Calculated properties

[r²SCAN] Y6Au2Se in P2_1/c: EFG V_zz (Se) = -2.11 ×10²¹ V/m², Se quadrupolar asymmetry parameter η_Q = 0.86
[r²SCAN] LaCeZn2As2O2 in P4mm: abs(C_Q) for Zn = 2.34 MHz, highest pure quadrupole resonance frequency of zinc = 0.653 MHz, EFG V_zz (O) = 0.40 ×10²¹ V/m², O quadrupolar asymmetry parameter η_Q = 0.23, abs(C_Q) for O = 0.251 MHz, highest pure quadrupole resonance frequency of oxygen = 0.074 MHz
[PBEsol] InAlSn2 in P4/mmm: (ρλ)_ab = 6.482 10⁻¹⁶ Ω m², (ρλ)_c = 9.452 10⁻¹⁶ Ω m²
[HSE06] huntite-type YAl3B4O12: volume per atom = 9.0 Å^3/atom [expt.: volume 9.03 Å³/atom (diffraction)]
[r²SCAN] BiCuO3 in Pnma: one-dimensional r.m.s. amplitude of vibration of bismuth atoms at 0 K = 0.031 angstrom, one-dimensional r.m.s. amplitude of vibration of copper atoms at 0 K = 0.038 angstrom, one-dimensional r.m.s. amplitude of vibration of oxygen atoms at 0 K = 0.060 angstrom
[r²SCAN] BiGaSeO6 in P-31c: average Bader volume per Bi atom = 17.7 Å3, average Bader volume per Ga atom = 6.9 Å3, average Bader volume per Se atom = 6.3 Å3, average Bader volume per O atom = 12.9 Å3
[r2SCAN+rVV10] strontium bismuth titanate in Cmc2_1: shear modulus of elasticity = 61 GPa, E-modulus = 152 GPa
[r2SCAN with HSE06 band edges] Ti(SeO3)2 in P21/c, Ga on Ti's site: emission FWHM at 300 K for electron capture in charge state 0 = 0.72 eV
[r2SCAN+rVV10] (111)-oriented CeRu2CP surface in Cmcm: surface energy = 2.05 J m⁻²
[LDA] FeRh3Bi12 in R-3: volume per atom = 26.8 Å^3/atom
[r²SCAN] In8Sn in I4/mmm: unscreened Drude plasma energy = 8.84 eV, lowest of the three principal unscreened plasma energies = 8.67 eV, lowest volume plasmon energy E_p = 11.27 eV, plasmonic figure of merit −ε′/ε″ at 633 nm = 2.2, opaque-surface solar absorptance α_sol = 11 %, visible light transmittance of a 10 nm film = 13 %
[r²SCAN] MgBeZn2Se4 in Ama2: calculated band-gap energy = 2.56 eV